{"compound": "F₇SnY", "space_group": "#4", "system": "(001)-oriented surface, outermost layer F, subsurface 2 F, from the bulk band edges", "method": "r²SCAN", "surface ionization energy [eV]": 10.92}
{"compound": "ISbZn", "space_group": "#15", "system": "indium substitutional on zinc, 1 of 10 replaced", "method": "MS-B86bl", "remark": "doubtful: it includes the strain energy of another functional's geometry", "substitution energy [eV]": 0.83}
{"compound": "GePtSe", "space_group": "#29", "system": "(021)-oriented surface, outermost layer Se, subsurface Pt, Se, half a layer of Ge, Pt and Se", "method": "r²SCAN", "work function [eV]": 4.82}
{"compound": "P63/mmc Co(10-11) on I-42d AgInSe2(110)", "method": "r²SCAN+rVV10 with HSE06 band edges", "remark": "this method failed a lab check: a barrier's change between two metals on one substrate", "electron barrier [eV]": 0.00, "hole barrier [eV]": 0.88}
{"compound": "Ba₃MnO₉Sb₂", "space_group": "#15", "method": "r²SCAN+U and HSE06", "highest polar longitudinal frequency [cm-1]": 722}
{"compound": "BeTe (001) with a V overlayer", "method": "r²SCAN", "interface energy [J/m²]": 1.01}
{"compound": "InNbNi₂", "space_group": "#123", "method": "r²SCAN", "lattice constant a [Å]": 3.151, "lattice constant c [Å]": 6.071, "density [g/cm³]": 8.956, "mean distance to the nearest neighbour [Å]": 2.644}
{"compound": "Hf2O2N", "space_group": "Immm", "method": "r²SCAN+D4", "volume [Å³ per atom]": 13.0}
{"compound": "In0.8125Ga0.1875As/In0.1875Al0.75Ga0.0625As0.75Sb0.25 on InP(001)", "method": "HSE06 + spin-orbit coupling", "electron barrier from the first layer into the second [eV]": 1.03, "hole barrier from the first layer into the second [eV]": 0.155, "calculated first layer's gap [eV]": 0.421, "calculated second layer's gap [eV]": 1.61}
{"compound": "AgYZn₄", "space_group": "#191", "method": "r²SCAN", "wavelength (dip in reflectance) [nm]": 480, "reflectance (dip in reflectance) [%]": 44}
{"compound": "UO₃ (uranic oxide)", "space_group": "#19", "method": "r²SCAN", "volume [Å³ per atom]": 13.5, "lab value": "UO3 (Pm-3m): volume = 17.82 Å³/atom (diffraction)"}
{"compound": "KNH₂SO₃ (potassium amidosulfate)", "space_group": "#57", "method": "r²SCAN", "bulk over shear modulus": 2.05, "longitudinal sound speed [km/s]": 4.35, "transverse sound speed [km/s]": 2.36, "mean sound speed [km/s]": 2.64, "Debye temperature [K]": 338, "minimum lattice thermal conductivity [W/(m K)]": 0.93}
{"compound": "NaPO₃NH₃ (sodium hydrogen phosphoramidate)", "space_group": "#173", "method": "r²SCAN", "nearest neighbours (N–H) [Å]": 1.04, "nearest neighbours (P–O) [Å]": 1.51, "nearest neighbours (Na–O) [Å]": 2.39}
{"compound": "LaCuIn", "space_group": "P-62m", "method": "r²SCAN", "resistivity times mean free path along worst axis [×10⁻¹⁶ Ω m²]": 38.1}
{"compound": "ThOHI", "space_group": "R-3m", "method": "SevenNet-0+D3(BJ) (machine-learned potential)", "lowest optical phonon at the zone centre (negative if imaginary) [cm⁻¹]": 41.37}
{"compound": "film of orthorhombic CaSO₄ (100) on trigonal Pd₃P₂S₈ (0001)", "method": "r²SCAN+rVV10", "work of separation [J/m²]": 0.133, "shortest distance across [Å]": 3.00, "interface dipole [eV]": 0.565}
{"compound": "argutite (germanium(IV) oxide)", "system": "arsenic-nitrogen pair (As_Ge–N_O)", "method": "HSE", "remark": "shallow levels aren't counted", "lowest stable charge [e]": 0}
{"compound": "Au2Sb", "space_group": "Cmcm", "method": "r²SCAN", "permittivity at 633 nm (ε1)": -22, "permittivity at 633 nm (ε2)": 21}
{"compound": "MnTi₂", "space_group": "#139", "method": "r²SCAN", "magnetisation [T]": 0.30, "spin polarisation at Fermi level [%]": 57}
{"compound": "Rb2NaPuCl6", "space_group": "P21/c", "method": "r²SCAN+rVV10", "volume [Å³ per atom]": 29.8}
{"compound": "Cd4ZnHgSe6", "space_group": "P1", "method": "GGA-PBEsol", "volume [Å³ per atom]": 27.3}
{"compound": "a-Se₅₁Ge₂₇Sb₂₂", "method": "r²SCAN with HSE06's shift", "remark": "a learned potential made the glass", "refractive index at 1550 nm": 3.483}
{"compound": "AgCSc₂Sn", "space_group": "#123", "system": "in the unit cell of MgSc₂CSn", "method": "MACE-MPA-0 (machine-learned potential)", "shear modulus (Hill average) [GPa]": 66.08, "Young's modulus (Hill average) [GPa]": 163.2, "elastic constant C11 [GPa]": 193.8, "elastic constant C12 [GPa]": 59.05, "elastic constant C13 [GPa]": 53.61, "elastic constant C33 [GPa]": 202.1}
{"compound": "GeHgI₂", "space_group": "#160", "method": "r²SCAN+rVV10", "mean electron effective mass [electron masses]": 0.32}
{"compound": "Al₁₁In₆Mn₃O₃₆Sc₄", "space_group": "#150", "method": "r²SCAN, by a search for non-collinear orders", "net moment with spins free to turn [μB per formula unit]": 0.00}
{"compound": "AsGeSc₄Te₂", "space_group": "#10", "system": "neutral germanium-on-scandium antisite (next to 1 As, 2 Ge and 3 Te), periodic cell with 32 atoms", "method": "r²SCAN", "mean outward shift of the defect site's first shell of neighbours [Å]": 0.017, "largest shift of a host atom [Å]": 0.045}
{"compound": "W3Cr", "space_group": "Fm-3m", "method": "r²SCAN", "formation energy [eV per atom]": 0.12}
{"compound": "AlAsBa₂O₆", "space_group": "#225", "method": "rSCAN", "mean electron effective mass [electron masses]": 0.21}
{"compound": "LaMn2Rh3", "space_group": "P6/mmm", "method": "r²SCAN", "states at the Fermi level [per eV per atom]": 0.61}
{"compound": "PbC₁₂N₄H₁₀Br₂", "space_group": "#2", "method": "r²SCAN+rVV10", "elastic constant (C24) [GPa]": -21.7, "elastic constant (C25) [GPa]": 8.6, "elastic constant (C26) [GPa]": -2.5, "elastic constant (C34) [GPa]": -9.9, "elastic constant (C35) [GPa]": 3.7, "elastic constant (C36) [GPa]": -4.6}
{"compound": "C₂In₃", "space_group": "#123", "method": "r²SCAN", "density [g/cm³]": 5.57, "energy above competing phases [meV/atom]": 277, "cohesive energy [eV/atom]": 4.21, "states at Fermi level [per eV per atom]": 0.32}
{"compound": "S₄TaW", "space_group": "#38", "method": "r²SCAN+rVV10", "electrons per atom (filled shells, Ta 5d)": 3.9, "electrons per atom (filled shells, W 5d)": 4.9, "band centre from the Fermi level (filled shells, W 5d) [eV]": -3.21, "electrons per atom (filled shells, S 3p)": 4.4, "band centre from the Fermi level (filled shells, S 3p) [eV]": -3.36}